## Nb3B4 in Immm, No. 71
PBEsol results
lowest Γ-point phonon frequency excluding acoustic modes (imaginary reported as negative): 199.7 cm-1

## Pt2Cu2AsPS4 in Cm, No. 8, external pressure of 8 GPa
MACE-MPA-0 (machine-learned potential) results
lowest Γ-point phonon frequency excluding acoustic modes (imaginary reported as negative): 85.32 cm-1

## Sc3GeSe2 in Immm, +3% uniaxial strain along [100]
HSE06 results
lowest Γ-point phonon frequency excluding acoustic modes (imaginary reported as negative): 108.6 cm-1

## AlPO4 in P2/c
PBEsol results
lowest Γ-point phonon frequency excluding acoustic modes (imaginary reported as negative): 287.7 cm-1
average high-frequency dielectric constant: 3.554
n_avg (long-wavelength limit, mean over directions): 1.885
experiment: AlPO4 (P3221): electronic permittivity 2.35 (along c, optical value quoted from Weber's handbook); AlPO4 (berlinite, hexagonal, P3121): refractive index 1.529 (at 589 nm)

## MgCd2S2Te in P3m1, +4.5% biaxial strain in the (0001) plane
HSE06 results
lowest Γ-point phonon frequency excluding acoustic modes (imaginary reported as negative): 37.21 cm-1

## weberite-type La3TaO7 in Cmcm, +1% uniaxial strain along [100], other dimensions held
r²SCAN results
lowest Γ-point phonon frequency excluding acoustic modes (imaginary reported as negative): -38.43 cm-1
average high-frequency dielectric constant: 4.470
n_avg (long-wavelength limit, mean over directions): 2.114

## In4N3As in P3m1, No. 156
r²SCAN results
lowest Γ-point phonon frequency excluding acoustic modes (imaginary reported as negative): 36.24 cm-1

## MgV4InN2 in P-6m2
PBEsol results
lowest Γ-point phonon frequency excluding acoustic modes (imaginary reported as negative): 81.39 cm-1
basal-plane ρe-ph at 300 K: 27.51 μΩ cm
e-ph resistivity at 300 K (I ∥ c): 48.35 μΩ cm
electron-phonon coupling constant λ: 0.387
electronic MFP λe (T = 300 K): 3.853 nm

## C8H6Se2 in P21/c, No. 14, same cell size and shape as C8H6S2
HSE06+D3(BJ) results
lowest Γ-point phonon frequency excluding acoustic modes (imaginary reported as negative): 36.20 cm-1

## CaCu2Al in R-3m, No. 166
r²SCAN results
lowest Γ-point phonon frequency excluding acoustic modes (imaginary reported as negative): 111.2 cm-1

## Mg2LaInSi in I4mm, No. 107
PBEsol results
lowest Γ-point phonon frequency excluding acoustic modes (imaginary reported as negative): 90.87 cm-1

## KClF6 in R-3, No. 148, ε_[11-20] = +2.25%, uniaxial
r²SCAN results
lowest Γ-point phonon frequency excluding acoustic modes (imaginary reported as negative): 59.94 cm-1
average high-frequency dielectric constant: 2.454
n_avg (long-wavelength limit, mean over directions): 1.567

## LaNi2SiN in Cmcm, No. 63
MACE-MPA-0 (machine-learned potential) results
lowest Γ-point phonon frequency excluding acoustic modes (imaginary reported as negative): 69.61 cm-1

## W2GaP in P4mm, No. 99, same cell size and shape as W2SiP
HSEsol results
lowest Γ-point phonon frequency excluding acoustic modes (imaginary reported as negative): 148.2 cm-1

## AgNCO in R-3, No. 148, external pressure of 4 GPa
r²SCAN results
lowest Γ-point phonon frequency excluding acoustic modes (imaginary reported as negative): 28.28 cm-1
average high-frequency dielectric constant: 3.898
n_avg (long-wavelength limit, mean over directions): 1.974
Δn (ne − no): 0.430

## α-silicon nitride, +3% (11-20) biaxial strain
r²SCAN results
lowest Γ-point phonon frequency excluding acoustic modes (imaginary reported as negative): 209.3 cm-1
average high-frequency dielectric constant: 4.089
n_avg (long-wavelength limit, mean over directions): 2.022
experiment: unstrained Si3N4 (amorphous): electronic permittivity 3.8; unstrained Si3N4 (α, P31c): refractive index 2.1 (single crystal)

## Ba2Mg3Ge in R-3m, No. 166
HISS results
lowest Γ-point phonon frequency excluding acoustic modes (imaginary reported as negative): 39.69 cm-1

## In3AlP3Sb in R3m, No. 160, under +3.38% shear between [0001] and [11-20]
PBEsol results
lowest Γ-point phonon frequency excluding acoustic modes (imaginary reported as negative): 30.78 cm-1

## InAlPAs in Pmm2, No. 25
PBEsol results
lowest Γ-point phonon frequency excluding acoustic modes (imaginary reported as negative): 45.68 cm-1

## KLiGeCl6 in F-43m, No. 216
LDA+SOC results
lowest Γ-point phonon frequency excluding acoustic modes (imaginary reported as negative): -185.9 cm-1

## AgGaCl3Br in P1, No. 1
r²SCAN results
lowest Γ-point phonon frequency excluding acoustic modes (imaginary reported as negative): 26.68 cm-1
average high-frequency dielectric constant: 2.894
n_avg (long-wavelength limit, mean over directions): 1.701

## InGaMgO4 in R3m, No. 160
PBEsol results
lowest Γ-point phonon frequency excluding acoustic modes (imaginary reported as negative): 99.29 cm-1

## InGa3AsSb3 in R3m, No. 160, -1.5% (0001) biaxial strain
PET-OMat-S (machine-learned potential) results
lowest Γ-point phonon frequency excluding acoustic modes (imaginary reported as negative): 27.85 cm-1

## Zr2RuIn in P4/mmm, No. 123, external pressure of 8 GPa
HSE06 results
lowest Γ-point phonon frequency excluding acoustic modes (imaginary reported as negative): 79.02 cm-1